| Crystal | Symmetry | System | Method | Remark | Result | observed |
|---|---|---|---|---|---|---|
| orthorhombic lanthanum gold oxide LaAuO₃ | #40 | - | HSE06 | - | minimum optical phonon frequency ω_min at the Γ point (imaginary modes negative) 96.85 1/cm | - |
| 4H-SnS₂ | #186 | (0001) biaxial strain, ε_∥ = +4.5%, ε_⊥ = 0 | HSE06+D3(BJ) | - | theoretical E_gap 1.91 eV | unstrained SnS2 (4-layer polytype, P63mc): band gap = 2.22 eV (optical absorption) |
| rhombohedral MoK₃O₃F₃ | #146 | - | HSE06 | - | lattice parameter along the a axis 6.249 Å; unit-cell parameter c 15.49 Å | - |
| 10H-SiC | #156 | In replacing Si | r2SCAN, against HSE06's band edges | - | acceptor level above the VBM 0.72 eV; distance of the deepest charge transition level from the closer band edge 0.72 eV | - |
| monoclinic C₁₄H₂₄CoN₂O₁₅As₄ | #15 | - | optB88-vdW+U | - | net spin moment 0.05 μB per atom | - |
| spinel Fe₂MnO₄ | - | start: r²SCAN | spin-polarised G0W0@r2SCAN (with PBEsol+U's spin-orbit coupling added) | - | r2SCAN+G0W0 band gap with SOC 1.29 eV; exchange splitting of the conduction band edge from G0W0 on top of r2SCAN including spin-orbit coupling 2.10 eV; position of the lowest empty d state relative to the CBM from r²SCAN-based G₀W₀ with spin-orbit coupling 0.00 eV | - |
| ZrSnTe3 | R-3 | - | Boltzmann equation in r2SCAN | - | proportion of κ_L due to wave-like phonon tunnelling at 300 K (Boltzmann equation, r2SCAN) 32.46 %; κ_L anisotropy (max/min) at 300 K from the r²SCAN phonon BTE 1.03; smallest principal value of the lattice thermal conductivity tensor at 300 K from the Boltzmann transport equation with r²SCAN 0.63 W/m-K; mean fractional phonon linewidth at T = 300 K from r²SCAN Boltzmann transport calculations 6.79 %; Tr(κ_L)/3 at 300 K from DFT (r2SCAN) and the Boltzmann transport equation 0.64 W/m-K | - |
| HgGeSe | Pmn21 | - | r2SCAN+rVV10 | - | m_e*[100] 0.16 m_e; effective electron mass in the b direction 0.30 m_e; effective mass of electrons along the crystallographic c axis 0.36 m_e | - |
| Lu6FeBi2 | P-62m | - | r2SCAN+rVV10 | - | photon-energy span of the hyperbolic band 0.00 eV; metric chroma (C*) 2; perceptual lightness L* 71; redness (a*) 1; b* -1; plasma energy (minimum over polarisation directions) 1.89 eV | - |
| orthorhombic magnesium zinc selenide MgZnSe₂ | #33 | - | r2SCAN+rVV10 | - | electron effective mass for density of states calculations 0.18 m_e; effective density of states for electrons at T = 300 K 1.9e+18 cm^-3; energy difference between the first and second conduction bands 0.94 eV; valence-band hole effective mass 1.4 m_e; m*_DOS,h 2.2 m_e; valence band effective density of states N_v at 300 K 8.1e+19 cm^-3 | - |
| orthorhombic potassium lithium aluminum phosphide K₂LiAlP₂ | #72 | Li antisite on the Al site | r2SCAN with HSE06 band edges | further charges may be stable | ε(−1/−2) − E_v 1.02 eV; E_c − ε(−1/−2) 1.62 eV | - |
| tetragonal lanthanum rhenium oxide La₂ReO₅ | #87 | gap: HSE06, wavelength: 589, thickness: 500 | r2SCAN with independent particles and HSE06's gap, where absorption reaches 1 per μm | - | absorption onset (α = 1 μm⁻¹) 2.23 eV | - |
| cubic intermetallic TiNbWAl | #216 | neutral W antisite on the Ti site, 32-site supercell | LDA | - | density of electronic states g(E) within roughly 0.4 eV on either side of the Fermi level 0.828 states/eV per atom | - |
| orthorhombic strontium lead cadmium fluoride SrPb₂CdF₈ | #47 | - | r2SCAN | - | conduction-band effective mass 0.57 m_e | - |
| In2Al4O9 | P-3c1 | - | r2SCAN | - | B/G ratio 2.04; longitudinal wave speed c_L 8.25 km/s; transverse acoustic velocity 4.49 km/s; v_m 5.01 km/s; Debye temperature θ_D 696 K; minimum lattice thermal conductivity κ_min 2.1 W/m-K | - |
| monoclinic GeIrSe | #14 | - | r2SCAN | - | distance between the nearest germanium and iridium atoms 2.40 Å; distance between the nearest iridium and selenium atoms 2.54 Å | - |
| triclinic molybdenum tungsten oxide Mo₃WO₁₂ | #1 | ε_biax = -3% in the (001) plane | r2SCAN | - | theoretical E_gap 2.20 eV | - |
| monoclinic thallium plutonium tin sulfide Tl₂PuSnS₄ | #10 | - | r2SCAN+rVV10 | - | average net Bader charge per Tl atom 0.59 e; average net Bader charge per Pu atom 1.89 e; average net Bader charge per Sn atom 1.17 e; average net Bader charge per S atom -1.06 e | - |
| cubic magnesium cadmium telluride Mg₃CdTe₄ | #215 | under 1 GPa pressure | PBEsol | without LO-TO splitting | highest-frequency Γ mode without LO–TO splitting 276 1/cm | - |
| tetragonal intermetallic RhAuCd₂In₂ | #99 | superlattice with a 3 + 3 repeat | PET-MAD-S 1.6 (machine-learned potential) | - | average volume per atom 22.4 Å^3/atom | - |
| Te2Se | P63mc | - | r2SCAN+rVV10 shifted to the HSE06 gap | - | long-wavelength refractive index 5.36; ion-clamped dielectric constant 28.8; index of refraction at 589 nm 6.61; static electronic birefringence 0.390; birefringence at 589 nm 2.568; photon energy hν at the 1 per micron onset of direct absorption 0.87 eV | - |
| tetragonal strontium mercury indium germanide SrHgIn₂Ge | #107 | ε_biax = -1.6% in the (110) plane | PET-MAD-S 1.6 (machine-learned potential) | - | minimum optical phonon frequency ω_min at the Γ point (imaginary modes negative) 30.55 1/cm | - |
| monoclinic strontium yttrium sulfide SrY₄S₅ | #12 | - | r2SCAN | - | ω_p 4.17 eV; v_F,rms 6.26 ×10⁵ m/s; ρ_0λ product 18.6 ×10⁻¹⁶ Ω m²; minimum plasma energy ħω_p 3.16 eV; largest principal plasma frequency 5.07 eV; ρ_0λ along the best axis 13.9 ×10⁻¹⁶ Ω m² | - |
| trigonal intermetallic Fe₅Ga | #164 | - | SCAN | - | net spin moment 2.15 μB per atom | - |
| triclinic Ti₅Mn₃Y₃Ca₅O₂₄ | #1 | - | r2SCAN | - | largest atom-resolved magnetic moment 3.20 μ_B; magnetic polarization J 0.00 T; FM stabilisation energy against the most favourable competing order -6 meV per magnetic atom | - |
| hexagonal intermetallic Hf₆FeGa₂ | #189 | under 8 GPa pressure | PBEsol+DMFT | - | max. long-lived d moment (PM state) 0.195 μ_B; largest instantaneous d-electron local moment 1.712 μ_B; m*/m_band 1.040 | - |
| Sc3FeGa3Sn2 | P-62m | - | r2SCAN + SOC | - | Sc orbital moment for magnetization along the a axis -0.001 μ_B | - |
| orthorhombic platinum silicide Pt₂Si₃ | #62 | - | r2SCAN | - | density of states at the Fermi level with spin-orbit coupling 0.20 per eV per atom; atomisation energy per atom including spin-orbit effects 5.37 eV atom⁻¹ | - |
| α-WB | I41/amd | - | PBE0 | - | enthalpy of formation -0.39 eV atom⁻¹ | formation enthalpy = -63 kJ/mol, or -0.326 eV/atom (α, tetragonal Bg α-MoB-type, 298 K) |
| CaPdP2O7 | Imma | at 600 K | r2SCAN | - | cubic force at classical thermal amplitudes (% of harmonic) 19; four-phonon percentage of the total scattering rate of heat-carrying phonons 16; coherences' conductivity κ_C as a percentage of total lattice thermal conductivity 23 | - |
| tetragonal barium strontium fluoride BaSr₂F₆ | #139 | Y replacing Sr, Δμ at the growth limit of lowest defect ΔH_f | r2SCAN with HSE06 band edges | - | defect formation energy E^f for a mid-gap Fermi level -2.67 eV | - |
| rhombohedral PaHTe₂ | #160 | - | r2SCAN+rVV10 | - | distance to the convex hull 0.0 meV/atom; crystal binding energy relative to isolated atoms 4.47 eV atom⁻¹; density ρ 7.96 g/cm3; DFT+SOC formation energy -0.948 eV atom⁻¹ | - |